Measured properties

[measured] HoTiGe (P4/nmm, Z = 2, diffraction): cell volume = 121.8 Å³
[measured] TlNbOCl4 (Pbca, Z = 8, crystal structure determination): cell volume = 1503 Å³